Calculated properties

compound  symmetry  case  functional  volume [Å³/atom]  experiment
AlZn₂CsTe₄  P2/c  -  HSEsol  38.0  -
InAu₂PtBa₈  P2/m  -  r2SCAN  50.1  -
MoNb₄O₁₃  Pm  -  r2SCAN  14.2  -
Zr₂Hf₃SSe₉  P3m1  -  r2SCAN+D3(BJ)  25.0  -
Bi₂PbMg₂  P3̄m1  -  r2SCAN+rVV10  30.7  -
CrTeS  F4̄3m  -  r2SCAN  22.6  -
Cu₃Rh₂IrMg₆  C2/m  at 12 GPa  rMS-RPBEl  13.8  -
BiCo₁₃La₆  I4/mcm  -  r2SCAN  19.2  -
Al₂Cu₂SeS₃  C2  -  r2SCAN  19.1  -
C14H20MnN2O10  P-1  -  r2SCAN+rVV10  8.7  volume 9.37 Å³/atom (295 K, diffraction)
In₂CuGe₂N₅  Pmmm  -  r2SCAN  13.0  -
Ti₃Hf₃S₂Se₁₀  Cm  -  r2SCAN+D3(BJ)  23.1  -
OsBa₃LiO₆  R3̄c  -  r2SCAN  15.6  -
Ga₃InN₃As  Cm  +3% biaxial strain in the (010) plane  r2SCAN  15.3  -
PaAsTe  P4/nmm  -  PBEsol  24.3  -
zircon-type hafnium(IV) silicate  -  -1% uniaxial strain along [110]  PBEsol  10.7  unstrained HfSiO4 (I41/amd): volume 10.73 Å³/atom (diffraction)